Calculated properties

| Crystal | Symmetry | Case | Method | Result | experimental value |
|---|---|---|---|---|---|
| α-V2O5 | Pmmn | F on O's site, site 4e at 0.25 0.1 0.49 | r2SCAN+rVV10 with HSE06 band edges | donor level (+/0) above E$_v$ 2.41 eV; donor level (+/0) below E$_c$ 0.86 eV | - |
| rhombohedral sodium bismuth telluride NaBiTe$_2$ | R$\bar{3}$m | - | r2SCAN+rVV10 | effective mass of conduction electrons within the a–b plane 0.13 mₑ; c-axis electron effective mass 1.1 mₑ | - |
| monoclinic zirconium manganese germanide Zr$_2$Mn$_3$Ge | C2/m | - | r2SCAN | average QTAIM atomic volume of Zr 16.0 Å^3; average QTAIM atomic volume of Mn 15.7 Å^3; average QTAIM atomic volume of Ge 19.9 Å^3 | - |
| tetragonal intermetallic LiHfPd | P4/nmm | - | r2SCAN | density ρ 9.51 g/cm3; energy relative to competing phases -19 meV per atom; cohesive energy E$_c$ 4.53 eV per atom; total DOS at the Fermi energy 0.34 per eV per atom | - |
| YWN3 | C2/c | at 300 K | r2SCAN | phonon frequency below which 50% of the heat is carried for a grain size of 100 nm 68 cm^-1; phonon frequency below which 90% of the heat is carried for a grain size of 100 nm 173 cm^-1 | - |
| Ag5In3 | Cmmm | - | r2SCAN | average QTAIM atomic volume of Ag 19.0 Å^3; average QTAIM atomic volume of In 19.6 Å^3 | - |
| CdS | Pmmn | (010) surface, 6.4 Å film | HSEsol+SOC | calculated E$_g$ (direct) 2.604 eV | bulk CdS (wurtzite, P63mc): band gap 2.5 eV (bulk) |
| tetragonal thallium gold chloride Tl$_2$AuCl$_4$ | P4/mmm | - | r2SCAN+rVV10 | average QTAIM atomic volume of Tl 29.5 Å^3; average QTAIM atomic volume of Au 24.0 Å^3; average QTAIM atomic volume of Cl 28.9 Å^3 | - |
| tetragonal yttrium palladium copper antimonide Y$_2$Pd$_4$CuSb$_3$ | P$\bar{4}$m2 | - | r2SCAN | N(E$_F$) including spin-orbit coupling 0.46 per eV per atom | - |
| Ag2SnTe3 | Cmc21 | (100) surface, ending in AgTe over SnTe | r2SCAN+rVV10 | Ag surface-atom displacement along the outward normal, referenced to the slab center -0.65 Å; Te surface-atom displacement along the outward normal, referenced to the slab center 0.09 Å | - |
| palmierite-type Sr$_3$V$_2$O$_8$ | - | (0001)-plane biaxial strain: +3% | mBJ | calculated band gap E$_g$ 4.54 eV | unstrained Sr3V2O8 (R-3m): band gap 3.45 eV (powder, 295 K, UV-visible diffuse reflectance) |
| pyrochlore La2Hf2O7 | Fd-3m | - | HSE06 | ε$_{inf}$ 4.05; index of refraction 2.01; birefringence magnitude 0.000; optical reflectivity at photon energies below E$_g$ 0.113; clamped-ion polarisability 18.8 Å³ per formula unit | - |
| orthorhombic cadmium antimonide CdSb$_2$ | Pna2$_1$ | - | r2SCAN+rVV10 | shear modulus G 16.4 GPa; Young's modulus of elasticity 43.2 GPa; transverse contraction ratio 0.32; density ρ 5.58 g/cm3; bulk modulus (K) 39.9 GPa; universal anisotropic index 0.31 | - |
| cubic intermetallic Sr$_2$MgGa | Fm$\bar{3}$m | - | r2SCAN | 11 component of the elastic stiffness tensor in Voigt notation 38.8 GPa; 12 component of the elastic stiffness tensor in Voigt notation 20.1 GPa; 44 component of the elastic stiffness tensor in Voigt notation 26.9 GPa | - |
| monoclinic sodium silver platinum bromide NaAg$_2$PtBr$_8$ | P2/m | - | r2SCAN+rVV10 | Ag 4d partial density of states at the Fermi level per eV per Ag atom 0.62; Pt 5d partial density of states at the Fermi level per eV per Pt atom 0.071; Br 4p partial density of states at the Fermi level per eV per Br atom 0.38 | - |
| trigonal ordered Sn$_{0.125}$Ge$_{0.75}$Si$_{0.125}$ | P3m1 | - | r2SCAN | lowest q = 0 optical phonon frequency ν$_{opt}$ (minus sign if imaginary) 46.26 cm^-1; mean κ$_{lat}$ (T = 300 K) 30.14 W/(m·K); κ$_{lat}$ ⊥ c at 300 K 34.85 W/(m·K); lattice thermal conductivity κ$_L$ along c at 300 K 20.70 W/(m·K); average κ$_L$ at 300 K (isotopically pure) 34.24 W/(m·K) | - |